Calculated properties

compound & symmetry & case & theory & remark & result & lab value \\
\hline
BaAlF$_6$ (barium aluminum fluoride) & R$\bar{3}$m, #166 & - & DFT (r2SCAN) & - & mean Bader charge on barium atoms 1.78 e; mean Bader charge on fluorine atoms -0.74 e & - \\
RuCu$_3$Ni$_2$ intermetallic & P3m1, #156 & - & PET-OMat-S (machine-learned potential) & - & average volume per atom 12.0 Å^3/atom & - \\
YRh$_2$Ir$_3$ intermetallic & P6/mmm, #191 & - & DFT (r2SCAN) & - & average volume per atom 16.9 Å^3/atom & - \\
Cu$_9$ZnGa$_2$ intermetallic & P4/mmm, #123 & neutral Zn-site vacancy (VZn), 48-atom cell, μ$_i$ = μ$_i$(pure element) & DFT (PBEsol) & - & ΔE$_f$ 1.51 eV & - \\
cubic perovskite potassium manganese fluoride & - & - & DFT (r2SCAN) & - & enthalpy of formation -3.01 eV per atom & - \\
Sr3Al2Sn2 & Immm & - & r2SCAN+rVV10 & - & average volume per atom 31.5 Å^3/atom & volume = 31.21 Å³/atom (diffraction) \\
YCuTe2 & P3m1 & interstitial Cu & r2SCAN+rVV10 with HSE06 band edges & - & (+/0) level relative to the valence band maximum 1.10 eV; (+/0) level's depth below the conduction band minimum 0.03 eV & - \\
C6H10EuN3O11P2 & C2/c, monoclinic & - & r2SCAN+rVV10 & - & largest spin magnetic moment in an atom-centered sphere 5.93 μ_B & - \\
Cs4Sb2O5 & Cm & holes & r2SCAN + SOC & - & S at carrier concentration 1e+18 cm⁻³ and T = 300 K 655 μV/K; S at carrier concentration 1e+19 cm⁻³ and T = 300 K 458 μV/K; S at carrier concentration 1e+20 cm⁻³ and T = 300 K 270 μV/K; S at carrier concentration 1e+21 cm⁻³ and T = 300 K 106 μV/K & - \\
Li$_4$Al$_3$Ge$_3$O$_{12}$I & P$\bar{4}$3n, #218 & temperature: 600 K & DFT (r2SCAN) & - & median mean free path (MFP) of heat-conducting phonons 45 nm; median heat-carrier speed 2.6 km s⁻¹; median lifetime of heat-carrying phonons 12 ps & - \\
YVFe$_{10}$Co intermetallic & Imm2, #44 & - & r2SCAN + SOC & - & orbital moment μ$_L$ of V for spins parallel to the a axis -0.029 μ_B; orbital moment μ$_L$ of Co for spins parallel to the a axis 0.074 μ_B; local orbital moment on V for spin quantisation along the c axis -0.030 μ_B; local orbital moment on Co for spin quantisation along the c axis 0.062 μ_B & - \\
Sb$_2$OSe$_2$ & C2/m, #12 & - & r2SCAN+rVV10 and r2SCAN & - & electron polaron coupling constant α 1.41; e⁻ polaron binding energy 36 meV; electron polaron effective mass 0.54 m_e; effective LO phonon energy ħω_LO 24 meV & - \\
Ag$_2$Au$_5$Al$_2$ intermetallic & C2/m, #12 & - & DFT (r2SCAN) & - & shortest Au–Al distance 2.57 angstrom; shortest Ag–Au distance 2.82 angstrom & - \\
Ti$_2$TaGe (titanium tantalum germanide) & P4/mmm, #123 & - & DFT (r2SCAN) & - & enthalpy of formation -0.39 eV per atom & - \\
Zr3Pt & Pm-3n & - & SCAN & doubtful: it includes the strain energy of another functional's geometry & enthalpy of formation -0.75 eV per atom & - \\
amorphous La$_{22.7}$Al$_{8.5}$Si$_{7.3}$O$_{61.5}$ & - & - & a learned potential & - & density ρ 5.029 g/cm3; number density of atoms 66.181 atoms/nm³; mean coordination number (CN) of cations 5.827 & - \\